compound	symmetry	case	method	remark	result	measured
MgZnSnSe4	I-4	-	r2SCAN+rVV10 and r2SCAN	-	frequency of the strongest IR mode 266 cm⁻¹; IR intensity of the most intense mode 499 km/mol; total IR intensity 1406 km/mol; maximum polar-mode LO frequency ω_LO 316 cm⁻¹	-
Ba2Sc2O5	P4/mmm	-	HSE06	-	theoretical E_g 2.98 eV	-
Ir2CoNi	I4/mmm	-	r2SCAN+rVV10	-	density of states N(E) averaged over approximately E_F ± 0.4 eV 1.016 states/eV per atom; spin polarization near the Fermi level 9.54 %; highest spin magnetic moment among all atomic sites 2.153 Bohr magnetons	-
Mg3Zn2Sn	P4/mmm	-	r2SCAN	-	Zn-3d N(E_F) per eV per Zn atom 0.006; Sn-5s N(E_F) per eV per Sn atom 0.067; Sn-5p N(E_F) per eV per Sn atom 0.42	-
Ni2As	Fm-3m	-	HSE06	-	lowest q = 0 optical phonon frequency ν_opt (minus sign if imaginary) 195.8 cm⁻¹	-
CoGa/InAs(001) interface	-	-	r2SCAN with HSE06 band edges	this method failed a lab check: a barrier's change between two contacts on one III–V crystal; this method failed a lab check: a barrier's change between two nitrides or other such compounds on Si or Ge	φ_Bn -0.115 eV; φ_Bp 0.364 eV	-
Al4Ti3O12	R-3	-	TM	-	CBM effective mass 2.14 m_0	-
LaScMgZn	P4mm	-	r2SCAN	-	NN Sc–Zn separation 2.84 Å; NN Sc–Mg separation 3.15 Å; NN La–Zn separation 3.29 Å	-
La3PdIn12	P4/mmm	-	r2SCAN	-	nearest-neighbour In–In distance 3.02 Å; NN Pd–In separation 3.02 Å; NN La–In separation 3.34 Å	-
GeS	P63mc	freestanding sheet, thickness of 3 layers	HSE06	doubtful	surface electron affinity 6.06 eV	GeS (Pnma): surface electron affinity = 4.11 eV (photoemission ionisation energy minus band gap)
Ti2AlN(0001) contact on GaTe(20-1)	-	-	r2SCAN+rVV10 with HSE06 band edges	this method failed a lab check: a barrier's change between two metals on one substrate	φ_Bn 1.14 eV; φ_Bp 0.515 eV	-
K2U2O7	P21/c	-	r2SCAN	-	effective mass of holes normal to the (100) plane 2.3 m_0; c-axis hole mass m_h,c 3.7 m_0; hole effective mass along b 4.5 m_0	-